| formula | space group | case | functional | result | observed |
|---|---|---|---|---|---|
| C18H10F2N2 | P21/c, monoclinic | - | SCAN | calculated minimum vertical band gap 2.328 eV | - |
| gallium monochloride | C2/m, monoclinic | under +2.4% shear between [100] and [010] | r²SCAN+D3(BJ) | calculated minimum vertical band gap 0.911 eV | - |
| CaPdSeO6(11-20) surface | P312, trigonal | 5.0 Å thick film | PBEsol | calculated minimum vertical band gap 0.654 eV | - |
| scheelite-type NaO4I | I41/a | -0.5% biaxial strain in the (001) plane | PBEsol | calculated minimum vertical band gap 1.843 eV | - |
| HgTl2PbBr4 | C2/m, monoclinic | ε_biax = -0.75% in the (010) plane | LAK | calculated minimum vertical band gap 2.799 eV | - |
| LiZrCoSi | F-43m, cubic | lattice fixed to that of LiZrIrSi | HSEsol | calculated minimum vertical band gap 2.278 eV; hole effective mass (harmonic mean over directions) 1.054 m₀; highest spin moment of any atom 0.000 μB | - |
| Cs2InH5 | P4/mmm, tetragonal | - | r²SCAN+D3(BJ) | calculated minimum vertical band gap 2.354 eV | - |
| α-arsenic | - | sheet, 1 layer thick | HSEsol | calculated minimum vertical band gap 2.802 eV | bulk As (Cmce): band gap 0.29 eV (quoted from a scanning tunnelling study) |